Q: What does PET-OMAD-S (machine-learned potential) give for MgCa2Te3 in P-3m1?
A: The entropy at 298.15 K is 239.58 J/(mol K).

Task: estimate the r2SCAN result for InLaCa2 in P4/mmm.
Answer: energy above hull 100 meV/atom, cohesive energy 2.95 eV/atom, states at Fermi level 0.41 per eV per atom, unenhanced Sommerfeld coefficient 3.84 mJ/(mol K²) and density 4.17 g/cm³

Task: estimate the r2SCAN+rVV10 result for a-Ga0.65Al0.29Sn0.06O1.53 (remark: a learned potential made the glass).
Answer: vibrational entropy at 300 K 2.06 k_B per atom and zero-point energy 77.1 meV/atom

Task: estimate the r2SCAN result for Al8TiY3 in R3m.
Answer: energy above hull 54 meV/atom, cohesive energy 4.31 eV/atom, states at Fermi level 0.41 per eV per atom, unenhanced Sommerfeld coefficient 11.5 mJ/(mol K²) and density 3.83 g/cm³

Q: What does r2SCAN give for W0.79Si0.21 metallic glass (remark: a learned potential made the glass; some cells are partly ordered)?
A: The vibrational entropy at 300 K is 4.07 k_B per atom and the zero-point energy is 33.6 meV/atom.

Task: estimate the PBEsol+DMFT result for CoV2S6 in C2/m.
Answer: electronic heat capacity coefficient γ 20.727 mJ/(mol K²)

Q: What does r2SCAN give for PdZr2Hf in P4/mmm?
A: The energy above hull is 33 meV/atom, the cohesive energy is 5.81 eV/atom, the states at Fermi level is 0.84 per eV per atom, the unenhanced Sommerfeld coefficient is 7.96 mJ/(mol K²), the density is 9.49 g/cm³ and the formation energy with spin-orbit coupling is -0.352 eV/atom.

As measured, Cu2SrSb2 (P4/nmm) has a Sommerfeld coefficient of 3.9 mJ/(mol K²) (below 3.5 K, by relaxation calorimetry, on a single crystal).
Task: estimate the r2SCAN result for Cu2SrSb2 in P4/nmm.
Answer: energy above hull 0.0 meV/atom, cohesive energy 3.44 eV/atom, states at Fermi level 0.30 per eV per atom, unenhanced Sommerfeld coefficient 3.50 mJ/(mol K²), density 6.79 g/cm³ and formation energy with spin-orbit coupling -0.501 eV/atom

Task: estimate the PBEsol+DMFT result for MoWTaP3 in R3.
Answer: electronic heat capacity coefficient γ 7.242 mJ/(mol K²)

Task: estimate the r2SCAN result for BiLa2O5 in P2_1/c.
Answer: energy above hull 82 meV/atom, cohesive energy 5.77 eV/atom, states at Fermi level 0.06 per eV per atom, unenhanced Sommerfeld coefficient 1.04 mJ/(mol K²), density 7.31 g/cm³ and formation energy with spin-orbit coupling -2.671 eV/atom

Task: estimate the r2SCAN result for UCu3K2S5 in Cmcm.
Answer: vibrational entropy (50 K) 45 J/(mol K), vibrational entropy (100 K) 135 J/(mol K), vibrational entropy (200 K) 280 J/(mol K), vibrational entropy (298 K) 381 J/(mol K), vibrational entropy (600 K) 565 J/(mol K) and vibrational entropy (1000 K) 704 J/(mol K)

Task: estimate the r2SCAN result for Tl2EuSr in P4/mmm.
Answer: energy above hull 0.0 meV/atom, cohesive energy 2.56 eV/atom, states at Fermi level 0.60 per eV per atom, unenhanced Sommerfeld coefficient 5.64 mJ/(mol K²), density 8.33 g/cm³ and formation energy with spin-orbit coupling -0.580 eV/atom

Task: estimate the r2SCAN result for Zr6InC in R-3.
Answer: energy above hull 80 meV/atom, cohesive energy 5.87 eV/atom, states at Fermi level 0.62 per eV per atom, unenhanced Sommerfeld coefficient 11.76 mJ/(mol K²) and density 6.64 g/cm³

Q: What does self-consistent phonons (a learned potential corrected by r2SCAN+U, on DFT's structure as the potential relaxed it when warm) give for FeMn2O3 in P2?
A: The vibrational entropy at 300 K by SCPH in a potential corrected to r2SCAN+U is 135.6 J/(mol K), the vibrational free energy at 300 K by SCPH in a potential corrected to r2SCAN+U is 19.1 meV per atom, the volume at 300 K by SCPH in a potential corrected to r2SCAN+U is 10.88 Å³ per atom and the anharmonicity σ at 300 K by SCPH in a potential corrected to r2SCAN+U is 0.31.

Q: What does PBEsol+DMFT give for RhMn2N in P-6m2?
A: The electronic heat capacity coefficient γ is 22.876 mJ/(mol K²).

Q: What does PBEsol+DMFT give for infinite-layer CuBaO2?
A: The electronic heat capacity coefficient γ is 1.996 mJ/(mol K²).

Q: What does r2SCAN give for Ti5Se4 in I4/m?
A: The vibrational entropy (50 K) is 17.1 J/(mol K), the vibrational entropy (100 K) is 73.8 J/(mol K), the vibrational entropy (200 K) is 184.5 J/(mol K), the vibrational entropy (298 K) is 263.7 J/(mol K), the vibrational entropy (600 K) is 414.0 J/(mol K) and the vibrational entropy (1000 K) is 526.5 J/(mol K).

Q: What does PBEsol+DMFT give for NiVO4 in C2/m?
A: The electronic heat capacity coefficient γ is 16.680 mJ/(mol K²).

Task: estimate the r2SCAN+rVV10 result for PaHg2Cl5 in I4/mmm.
Answer: energy above hull 67 meV/atom, cohesive energy 3.42 eV/atom, states at Fermi level 0.65 per eV per atom, unenhanced Sommerfeld coefficient 12.16 mJ/(mol K²), density 5.32 g/cm³ and formation energy with spin-orbit coupling -1.550 eV/atom

Task: estimate the PBEsol+DMFT result for VSCl in C2/m.
Answer: electronic heat capacity coefficient γ 12.858 mJ/(mol K²)

Q: What does PBEsol+DMFT give for In5Pd8Ni in Amm2?
A: The electronic heat capacity coefficient γ is 18.07 mJ/(mol K²).

Task: estimate the PBEsol+DMFT result for TiTaNiAl5 in P4/mmm.
Answer: electronic heat capacity coefficient γ 33.080 mJ/(mol K²)

Q: What does r2SCAN, harmonic give for AuBe5-type Ni5Hf?
A: The ratio of the lowest phonon gap's upper edge to its lower (1 if there is no gap) by r2SCAN is 1.1, the zero-point energy by r2SCAN is 34.8 meV per atom and the vibrational entropy at 298 K by r2SCAN is 186.6 J/(mol K).

Task: estimate the r2SCAN+DMFT at 600 K with a fixed double counting result for CoVAs in Pnma (double counting: fixed, bands: r2scan, kelvin: 600).
Answer: magnetic ions' share of the states at the poorer edge of the gap by DMFT, taken as 0 if there is no gap or a wide band sets it 0.00 % and electronic heat capacity coefficient by DMFT 14.7 mJ/(mol K²)

Q: What does r2SCAN give for YScS3 in Pnma?
A: The isochoric heat capacity (50 K) is 23.0 J/(mol K), the isochoric heat capacity (100 K) is 64.0 J/(mol K), the isochoric heat capacity (200 K) is 102.0 J/(mol K), the isochoric heat capacity (298 K) is 113.5 J/(mol K), the isochoric heat capacity (600 K) is 122.0 J/(mol K) and the isochoric heat capacity (1000 K) is 123.5 J/(mol K).

Q: What does r2SCAN+rVV10 give for a-Si-N (38 at.% N, balance Si, 2.332 g/cc) (remark: a learned potential made the glass)?
A: The vibrational entropy at 300 K is 1.68 k_B per atom and the zero-point energy is 88.2 meV/atom.

Task: estimate the PBEsol+DMFT at 600 K with a fixed double counting result for LiTi3Te6 in P-3m1.
Answer: magnetic ions' share of the states at the poorer edge of the gap by DMFT, taken as 0 if there is no gap or a wide band sets it 0.00 % and electronic heat capacity coefficient by DMFT 17 mJ/(mol K²)

Task: estimate the r2SCAN+rVV10, harmonic result for Ga4SbAs3 in P-43m.
Answer: top of the phonon spectrum by r2SCAN 273 cm⁻¹, vibrational entropy at 298 K by r2SCAN 269.6 J/(mol K), most imaginary phonon (negative, or 0 if there is none) by r2SCAN 0 cm⁻¹, root-mean-square displacement of Sb along one axis at 0 K by r2SCAN 0.0368 Å, mean frequency of Sb's vibrations by r2SCAN 143 cm⁻¹ and mean force constant of Sb by r2SCAN 188 N/m

Task: estimate the r2SCAN+U result for Ni2FePdO6 in R3.
Answer: isochoric heat capacity (50 K) 16 J/(mol K), isochoric heat capacity (100 K) 63 J/(mol K), isochoric heat capacity (200 K) 147 J/(mol K), isochoric heat capacity (298 K) 191 J/(mol K), isochoric heat capacity (600 K) 232 J/(mol K) and isochoric heat capacity (1000 K) 243 J/(mol K)

Q: What does r2SCAN+rVV10 give for a-HfGeOx (Hf:Ge = 93:7) (remark: a learned potential made the glass)?
A: The vibrational entropy at 300 K is 2.44 k_B per atom and the zero-point energy is 68.2 meV/atom.

Q: What does r2SCAN+U give for FeBiSbO6 in P312?
A: The energy above hull is 62 meV/atom, the states at Fermi level is 0.14 per eV per atom, the unenhanced Sommerfeld coefficient is 2.97 mJ/(mol K²), the density is 7.10 g/cm³ and the formation energy with spin-orbit coupling is -1.424 eV/atom.

Task: estimate the PBEsol+DMFT result for CuPtRhTi in P-1.
Answer: electronic heat capacity coefficient γ 1.960 mJ/(mol K²)